Ni5SnSe2 (I4/mmm, #139), nanosheet, 2 layers by DFT (r2SCAN) -> E_vac − EF 4.87 eV
Ag2AlBSe4 (I-4, #82), at 300 K by DFT (r2SCAN) -> intragrain lattice thermal conductivity along a for a grain size of 100 nm 0.72 W/m-K, lattice thermal conductivity along the b axis within a single 100 nm grain 0.72 W/m-K, intragrain lattice thermal conductivity along c for a grain size of 100 nm 0.55 W/m-K
shandite Co3Sn2S2 by HSEsol -> local spin moment on Co 1.22 μ_B; vs experimental value: ordered moment = 0.269 μB (rhombohedral shandite-type kagome, for Co, 2 K, neutron powder diffraction)
MnH2Se2O8 (P21/c, #14) by r²SCAN+U -> mean Mn spin magnetic moment including the spin polarization it induces 5 μ_B